Calculated properties

Measurements on La2Zr2O7 (Fd-3m) find a longitudinal speed of sound of 6.371 km/s (polycrystal, 98.75% dense, ultrasonic reflection), a transverse speed of sound of 3.72 km/s (polycrystal, 98.75% dense, ultrasonic reflection) and a mean speed of sound of 4.126 km/s (polycrystal, 98.75% dense, ultrasonic reflection).
Task: estimate the r2SCAN result for La2Zr2O7 (space group Fd-3m).
Answer: bulk over shear modulus 1.90, longitudinal sound speed 6.93 km/s, transverse sound speed 3.86 km/s, mean sound speed 4.29 km/s, Debye temperature 526 K and minimum lattice thermal conductivity 1.4 W/(m K)

Task: estimate the r2SCAN result for Ba₄InSbO₈ (space group Cmmm).
Answer: mean Bader basin volume (Ba) 23.9 Å³, mean Bader basin volume (In) 11.2 Å³, mean Bader basin volume (Sb) 8.8 Å³ and mean Bader basin volume (O) 14.6 Å³